Laboratory data

Ca3Cu3P4O16 (P21/c, Z = 2, diffraction) by measurement -> unit cell volume 637.6 Å³
TmCo4B4 (P42/nmc, 18 atoms per cell, 298 K) by measurement -> unit cell volume 175.1 Å³
GdRuSi (CeFeSi type, P4/nmm, 6 atoms per cell) by measurement -> unit cell volume 114.7 Å³
Be (hcp, P63/mmc, 2 atoms per cell, single crystal, 300 K, single-crystal energy-dispersive XRD) by measurement -> unit cell volume 16.24 Å³
C4H8ON2 (Pnma, 60 atoms per cell, 100 K, diffraction) by measurement -> unit cell volume 480.3 Å³
NaNbN2 (R-3m, hexagonal axes, Z = 3, single crystal, single-crystal diffraction) by measurement -> unit cell volume 145 Å³
AmP (Fm-3m, Z = 4, diffraction) by measurement -> unit cell volume 186.3 Å³
Ce8Ni18P11 (P-6m2, 74 atoms per cell, diffraction) by measurement -> unit cell volume 1116 Å³
BaAl2 (Fd-3m, Z = 8) by measurement -> unit cell volume 659 Å³
K2PtCl4 (P4/mmm, 7 atoms per cell) by measurement -> unit cell volume 203.5 Å³
Sb5IO7 (P21/c, 52 atoms per cell, diffraction) by measurement -> unit cell volume 998.5 Å³
Lu (α, hcp, P63/mmc, 2 atoms per cell) by measurement -> unit cell volume 58.99 Å³
OsC4Cl2O4 (C2/c, 44 atoms per cell, diffraction) by measurement -> unit cell volume 789.8 Å³
BiTeI (CdI2 type (C6), P3m1, Z = 1) by measurement -> unit cell volume 109.9 Å³
Y3Co11B4 (Ce3Co11B4 type, P6/mmm, Z = 1, 298 K) by measurement -> unit cell volume 216.8 Å³
Tl2HgGeTe4 (I-42m, 16 atoms per cell, 175 K, diffraction) by measurement -> unit cell volume 493.7 Å³